Mg3Al (space group Pm-3m, cubic) was studied in r²SCAN, where its net spin moment equals 0.00 μB/atom.

Experimentally, unstrained CoPt (P4/mmm) has a net moment of 1.2 μB/atom. Within SOGGA, L10 CoPt (space group P4/mmm, tetragonal) ([100]–[001] shear strain: +1.12%) is found to have a net spin moment of 1.08 μB/atom.

Within GGA-PBEsol, MnFePt (space group Imm2, orthorhombic) (in the unit cell of MnFeNi) (remark: doubtful) is found to have a net spin moment of 0.09 μB/atom.

Within TASK, Nd2InTl (space group P4/mmm, tetragonal) is found to have a net spin moment of 2.02 μB/atom.

Ca4MnFeN4 (space group Cm, monoclinic) was studied in HSE (remark: not the ground state), where its net spin moment equals 0.50 μB/atom.

Within r²SCAN, Ni3Cu (100) (space group Imm2, orthorhombic) (3.7 Å slab) is found to have a net spin moment of 0.61 μB/atom.

Ni6OF11 (space group Cm, monoclinic) was studied in r²SCAN+U, where its net spin moment equals 0.00 μB/atom.

Within HSE, Gd2B3C2 (space group Cmmm, orthorhombic) is found to have a net spin moment of 2.06 μB/atom.

K3Cu2HP4O14 (space group P-1, triclinic) was studied in r²SCAN+U, where its net spin moment equals 0.00 μB/atom.

CaTi4S8 (space group R-3m, rhombohedral) was studied in r²SCAN, where its net spin moment equals 0.04 μB/atom.

Within r²SCAN, LaCo2GeN (space group Cmcm, orthorhombic) is found to have a net spin moment of 0.00 μB/atom.

YMn3Ge2 (space group C2/m) was studied in r²SCAN, where its net spin moment equals 0.00 μB/atom.

Within r²SCAN, Na3Mn2CrSe6 (space group C2/m) is found to have a net spin moment of 0.92 μB/atom.

TiTaCr (space group Amm2, orthorhombic) was studied in r²SCAN, where its net spin moment equals 0.21 μB/atom.

Within r²SCAN, Ba3CeNp2O9 (space group P-3m1, trigonal) is found to have a net spin moment of 0.00 μB/atom.

perovskite InCrO3 was studied in r²SCAN+U, where its net spin moment equals 0.00 μB/atom.